Simulation summary

r²SCAN run on Mg₃Cu₇Si₄ (C2/m) finished: calculated band gap = 0.00 eV
HSE06+BSE run on C₃H₁₂AlN (R3m) finished: binding energy of the lowest direct exciton = 2.029 eV, energy of the lowest bright exciton = 4.787 eV, refractive index at 589 nm with excitons = 1.665
r²SCAN run on RbInH₄ (I4₁/a) finished: energy above hull = 33 meV/atom, cohesive energy = 2.21 eV/atom, density = 3.04 g/cm³
r2SCAN + SOC run on Ti₄CoRh₃ (P4/mmm) finished: orbital moments (spins along c, Co) = 0.042 μB, orbital moments (spins along a, Co) = 0.041 μB
r2SCAN+rVV10 run on TeCl4 (C2/c) finished: volume = 29.2 Å³/atom; vs measured: volume = 29.59 Å³/atom (173 K, diffraction)
HSE06 run on Zr7TiNb8O24N8 (P1) (remark: without LO-TO splitting) finished: highest zone-center phonon frequency = 829 cm-1
PBEsol+DMFT run on Li2Ag2TiS4 (I-42m) finished: largest lasting moment of a d shell in the paramagnet = 0.000 μB, largest instantaneous moment of a d shell = 1.491 μB
HSE06 run on maricite-type AgMgVO₄, vanadium vacancy (Vac_V) (remark: further charges may be stable) finished: transition level above valence band (+2/-1) = 1.19 eV, transition level below conduction band (+2/-1) = 2.63 eV, transition level above valence band (-1/-2) = 1.65 eV, transition level below conduction band (-1/-2) = 2.17 eV, transition level above valence band (-2/-4) = 2.28 eV, transition level below conduction band (-2/-4) = 1.54 eV
rev-vdW-DF2 run on SnS (Cmc21) finished: volume = 24.7 Å³/atom; vs measured: SnS (Pnma): volume = 24.31 Å³/atom (diffraction)
r²SCAN run on Y₃Sc₇ (C2/m) finished: mean Bader basin volume (Y) = 25.8 Å³, mean Bader basin volume (Sc) = 28.4 Å³
r2SCAN+rVV10 with HSE06 band edges run on Ag₃NbS₄ (P-43m), interstitial niobium (Nbᵢ) (remark: further charges may be stable) finished: transition level above valence band (+1/0) = 1.68 eV, transition level below conduction band (+1/0) = 0.88 eV
r2SCAN+U run on MgCoP4O12 (C2/c), at 300 K finished: median speed (heat carriers) = 3.1 km/s